Calculated properties

We ran DFT (r2SCAN) on Eu₂(SO₄)₃ (space group R3̄c) and found that its formation energy is -2.09 eV atom⁻¹.

We ran DFT (r2SCAN) on Pd₄Pt₄Al (space group I4/mmm) and found that its formation energy is -0.34 eV atom⁻¹.

When L12 PdCu3 (space group Pm-3m) is calculated with revPBE+D3, the formation energy is -0.09 eV atom⁻¹.

When Ni₂SbO₃ (space group P1̄) is calculated with r2SCAN+U, the formation energy is -0.94 eV atom⁻¹.

We ran DFT (r2SCAN) on Sr₃Ir₂Ga₃ (space group Cmcm) and found that its formation energy is -0.56 eV atom⁻¹.

When ZrNb₃Si₂ (space group Fmm2) is calculated with DFT (r2SCAN), the formation energy is -0.67 eV atom⁻¹.

We ran r2SCAN+rVV10 on Hf6AlP2 (space group C2/c) and found that its formation energy is -0.90 eV atom⁻¹.

When HfPd₂P₂ (space group P3̄m1) is calculated with hybrid DFT (HSE06) (remark: doubtful: it includes the strain energy of another functional's geometry), the formation energy is -0.88 eV atom⁻¹.

We ran DFT (r2SCAN) on SrIrGe3 (space group I4mm) and found that its formation energy is -0.58 eV atom⁻¹.

We ran DFT (r2SCAN) on YOs₂ (space group Fd3̄m) and found that its formation energy is -0.30 eV atom⁻¹. In experiments on YOs2 (P63/mmc), the formation enthalpy is -74.4 kJ/mol (powder, direct synthesis calorimetry at 1473 K).

We ran PET-OMat-S (machine-learned potential) on TaRh₈ (space group I4/mmm) and found that its formation energy is -0.24 eV atom⁻¹.

When Fr₂US₃ (space group C2/m) is calculated with r2SCAN+rVV10, the formation energy is -1.61 eV atom⁻¹.

We ran r2SCAN+rVV10 on Cs₃InAs₂ (space group Ibam) and found that its formation energy is -0.63 eV atom⁻¹.

When Mg₂OSe (space group Pmmn) is calculated with hybrid DFT (HSE06), the formation energy is -2.04 eV atom⁻¹.

When Hf₃TiRh₄As₄ (space group Pm) is calculated with DFT (r2SCAN), the formation energy is -1.03 eV atom⁻¹.

When K₃LaBr₆ (space group R3̄) is calculated with rev-vdW-DF2 (remark: doubtful: it includes the strain energy of another functional's geometry), the formation energy is -2.14 eV atom⁻¹.